{"formula": "tetragonal ScTiCu4GaAl", "sg": "P4/mmm, #123", "xc": "r2SCAN meta-GGA", "resistivity–mean free path product along the worst axis [×10⁻¹⁶ Ω m²]": 17.5}
{"formula": "Ti3Mn2Cu", "sg": "P4/mmm", "xc": "r2SCAN meta-GGA", "density of electronic states at εF [per eV per atom]": 0.97}
{"formula": "monoclinic RbAg2PSe2S2", "sg": "C2, #5", "xc": "r2SCAN+rVV10", "principal EFG component Vzz at the Rb site [×10²¹ V/m²]": -1.41, "η of the EFG at Rb": 0.66, "Rb quadrupolar coupling constant CQ (absolute value) [MHz]": 4.56, "highest ν_NQR(Rb) [MHz]": 2.44, "principal EFG component Vzz at the Ag site [×10²¹ V/m²]": -12.0, "η of the EFG at Ag": 0.44}
{"formula": "L12 VPd3", "case": "+2.4% biaxial strain parallel to (111)", "xc": "SCAN+rVV10", "remark": "not the ground state", "mean density of states in a window of roughly ±0.2 eV centred on EF [states/eV per atom]": 1.160, "mean magnitude of the group velocity on the Fermi surface [10⁵ m/s]": 2.317, "spin polarization near EF [%]": 78.88, "largest local spin magnetic moment μ_spin [μB]": 1.626, "strain energy [meV per atom]": 17.03, "direction-averaged in-plane stress σip (positive for tension) [GPa]": 8.002}
{"formula": "triclinic CuPuF6", "sg": "P-1, #2", "xc": "r2SCAN+U", "Cu 3d orbital occupancy per atom": 9.1, "centre of gravity of the occupied Cu 3d states with respect to the top of the valence band [eV]": -2.03, "Pu 6d orbital occupancy per atom": 1.1, "centre of gravity of the occupied Pu 6d states with respect to the top of the valence band [eV]": -4.65, "Pu 5f orbital occupancy per atom": 4.6, "centre of gravity of the occupied Pu 5f states with respect to the top of the valence band [eV]": -1.94}
{"formula": "monoclinic Ca2CuGa", "sg": "P21/m, #11", "xc": "r2SCAN meta-GGA", "ε2 at 0.5 eV excluding the intraband (Drude) term": 74, "ε2 at 0.75 eV excluding the intraband (Drude) term": 56, "ε2 at 1 eV excluding the intraband (Drude) term": 26, "ε2 at 1.25 eV excluding the intraband (Drude) term": 18, "ε2 at 1.5 eV excluding the intraband (Drude) term": 16, "ε2 at 2 eV excluding the intraband (Drude) term": 9.0}
{"formula": "Hf3Al", "sg": "P63/mmc", "xc": "r2SCAN meta-GGA", "wavelength at the reflectance minimum [nm]": 580, "reflectivity at the bottom of the spectral dip [%]": 50}
{"formula": "monoclinic ScCoBC", "sg": "Pm, #6", "case": "Pm-type order, 100% pairs of dissimilar atoms", "xc": "MACE-MPA-0 (machine-learned potential)", "formation energy from the elements [eV per atom]": -0.41}
{"formula": "CuIn4AlSe8", "sg": "P-42m", "case": "at 600 K", "xc": "r2SCAN+rVV10", "third- to second-order force ratio F3/F2 in percent at classical thermal displacements": 28, "% of heat-carrying phonon scattering from 4ph processes": 29, "percentage of κ_lat carried by phonon coherences": 11}
{"formula": "tetragonal Ba5Bi3F", "sg": "I4/mcm, #140", "xc": "r2SCAN+rVV10", "Ba-projected mean phonon frequency [cm^-1]": 73, "Bi-projected mean phonon frequency [cm^-1]": 62, "F-projected mean phonon frequency [cm^-1]": 212}
{"formula": "Tb3ONSe2", "sg": "C2/m", "case": "S on N's site", "xc": "HSE06 hybrid DFT", "remark": "4f levels left out", "(1+/0) defect level above the top of the valence band [eV]": 2.88, "(1+/0) defect level below the bottom of the conduction band [eV]": 0.06}
{"formula": "trigonal InAl5As3Sb3", "sg": "P3m1, #156", "xc": "HSE06 hybrid DFT", "theoretical Eg [eV]": 1.06}
{"formula": "monoclinic Y4AuTe2Se", "sg": "P2/m, #10", "xc": "r2SCAN+rVV10", "incompressibility [GPa]": 68}
{"formula": "triclinic C10H16N2O8", "sg": "P-1, #2", "xc": "r2SCAN+rVV10", "average volume per atom [Å³/atom]": 8.3, "experimental value": "volume = 8.77 Å³/atom (293 K, diffraction)"}
{"formula": "MgAl2Se4(0001) [R-3m] covered by As(0001) [R-3m]", "xc": "r2SCAN+rVV10", "remark": "this method failed a lab check: work of separation", "ideal work of separation (W_sep) [J/m^2]": 0.28}
{"formula": "orthorhombic LuAcS3", "sg": "Cmcm, #63", "xc": "r2SCAN meta-GGA", "conduction-band effective mass along a [m_0]": 0.35, "me*[010] [m_0]": 0.55, "me*[001] [m_0]": 0.71}
{"formula": "orthorhombic BaMg3O4", "sg": "Cmmm, #65", "xc": "DFT (PBEsol)", "harmonic mean of the directional hole effective masses [m_0]": 1.044}
{"formula": "rhombohedral CaGeS2O8", "sg": "R-3m, #166", "xc": "RPA@r2SCAN", "formation energy from the elements [eV per atom]": -1.71}
{"formula": "rhombohedral Sc4AgAuGa2", "sg": "R-3m, #166", "xc": "r2SCAN meta-GGA", "resistivity–mean free path product along the worst axis [×10⁻¹⁶ Ω m²]": 17.1}
{"formula": "hexagonal Mg3Zr4", "sg": "P63/m, #176", "case": "neutral magnesium-site vacancy, supercell of 28 atoms", "xc": "SG4", "mean density of states in a window of roughly ±0.4 eV centred on EF [states/eV per atom]": 0.957}
{"formula": "orthorhombic SrSc2O4", "sg": "Cmcm, #63", "xc": "r2SCAN shifted to the HSE06 gap", "refractive index na at 589 nm": 2.02, "real part of the refractive index for E ∥ b at 589 nm": 2.00, "n (E ∥ c, λ = 589 nm)": 2.00}
{"formula": "La2Sc4P2S", "sg": "Cm", "xc": "DFT-LDA", "remark": "doubtful: it includes the strain energy of another functional's geometry", "formation energy from the elements [eV per atom]": -1.15}
{"formula": "rhombohedral Ba7In(BO3)6", "sg": "R-3, #148", "xc": "r2SCAN meta-GGA", "B 2p orbital occupancy per atom": 1.1, "occupied B 2p band center relative to the Fermi level [eV]": -3.88, "O 2p orbital occupancy per atom": 5.1, "occupied O 2p band center relative to the Fermi level [eV]": -2.34}
{"formula": "monoclinic ordered Sc3AsSe1.5S0.5", "sg": "C2/m, #12", "xc": "r2SCAN meta-GGA", "S quadrupolar coupling constant CQ (absolute value) [MHz]": 1.05, "highest ν_NQR(S) [MHz]": 0.595}